Calculations on NaAg₂ScCl₆ in #148 with r2SCAN+D3(BJ)-ATM yield a formation enthalpy of -1.69 eV atom⁻¹.
Calculations on Cu₆Zn₆Sn in #71 with r2SCAN yield a real part of the dielectric function at 633 nm of -27 and an optical dielectric constant (imaginary part, 633 nm) of 22.
With HSE06, we obtain for TiNb₂Ru₃ in #123 a D(E) averaged from about 0.2 eV below to about 0.2 eV above E_F of 0.804 states/eV per atom.
Calculations on interstitial Cu in amorphous Sc2O3 (mean over sites) with HSE06 (remark: this method missed its lab check; a learned potential made the glass) yield an E_t − E_V, vertical transition 0 → +1 of 2.80 eV, a vertical charge transition level below the CBM, charge 0 to +1 of 2.72 eV, an E_t − E_V, vertical transition 0 → -1 of 5.06 eV, a vertical charge transition level below the CBM, charge 0 to -1 of 0.46 eV, an E_t − E_V, vertical transition -1 → 0 of 2.87 eV and a vertical charge transition level below the CBM, charge -1 to 0 of 2.62 eV.
With r2SCAN, we obtain for Pt₃Si in #12 (+1.5% biaxial strain in the (001) plane) a lattice parameter a of 7.794 Å, a b-axis length of 7.978 Å, a lattice parameter c of 5.378 Å, a ρ_calc of 16.92 g/cc, a mean distance to the closest neighbouring atom of 2.386 Å and a shortest bond length from Pt to its first coordination sphere of 2.343 Å. Experimentally, Pt3Si (C2/m) has a = 7.724, b = 7.767, c = 5.39 Å (on the paper's own axes). Experimentally, unstrained Pt3Si (α, low-temperature, GePt3 type, C2/m) has a density of 17.56 g/cm³.
Calculations on Li₃Pu₃SnS₈ in #166 with r2SCAN yield a magnitude of the Pu spin magnetic moment with spin-orbit coupling of 4.50 Bohr magnetons and a total spin magnetization with SOC of 14.45 μB per formula unit.
With r2SCAN+rVV10, we obtain for Ga(010)/BaO-terminated BaZrO₃(001) (cubic perovskite type) (remark: this method failed a lab check: a work of adhesion's change between two substrates) an ideal work of separation (W_sep) of 1.19 J m⁻², a work of adhesion (capped at twice the metal surface energy) of 1.19 J m⁻² and a contact angle of 96 degrees.
Calculations on Ni2Pt in C2/m with r2SCAN yield an unscreened plasma frequency of 4.68 eV, an rms band velocity at the Fermi level of 3.18 ×10⁵ m/s, a product of electrical resistivity ρ and carrier mean free path λ of 9.42 ×10⁻¹⁶ Ω m², a lowest free-carrier plasma energy of 4.47 eV, a max. plasma freq. of 5.06 eV and an electrical resistivity times electron mean free path (ρ·λ) for transport along the best axis of 8.26 ×10⁻¹⁶ Ω m².
With PBEsol, we obtain for Ag₂CdSnS₄ in #6 a lowest optical phonon frequency at Γ (imaginary shown as negative) of 27.03 cm⁻¹.
Calculations on Cr_Ni in Mg₂Ni₃O₈ in #12 with r2SCAN, against HSE06's band edges yield a donor depth below E_c of 1.18 eV, a deepest defect level measured from the nearest band edge of 1.18 eV, a defect emission peak energy of 1.17 eV and a defect capture barrier E_b (classical) of 1.32 eV.
With PBEsol, we obtain for CaBiSbTiO₆ in #146 a mean clamped-ion dielectric constant of 6.511 and a mean long-wavelength refractive index of 2.552.
With HSE06, we obtain for TiTeS in #156 a calculated fundamental gap including spin–orbit effects of 0.00 eV.